Formula; Space group; Case; experimental value; Theory; V/N [A^3/atom]
PtPdRb2; No. 11; -; -; r2SCAN; 33.7
α-plutonium disilicide; -; -; volume 17.99 Å³/atom (diffraction); r2SCAN; 18.9
Ga2SiTe; I-42d; -; -; TM; 25.2
BiSnLa; No. 63; -; -; r2SCAN+rVV10; 31.1
Mo3N2Cl11; No. 29; -; volume 26.15 Å³/atom (diffraction); r2SCAN+U+rVV10; 26.0
InIrY3; No. 69; -; -; r2SCAN; 25.7
C9H12N4S; No. 2; -; -; r2SCAN+rVV10; 9.0
ZnPd4Ni; No. 123; -; -; r2SCAN; 13.9
Al3RuSc2; No. 166; -; -; r2SCAN; 17.1
Ni3GaAs3; Pmn21; -; -; r2SCAN+rVV10; 14.5
Ta9Ti11Ge6C16As2; No. 166; -; -; r2SCAN; 12.6
NbTaZr2Ge2; No. 71; (001) plane strained biaxially by -3%; -; HSE06; 17.7